Calculated properties

fcc vanadium
functional: GAM
volume: 14.0 Å³/atom
lab value: V (Im-3m): volume 13.89 Å³/atom (diffraction)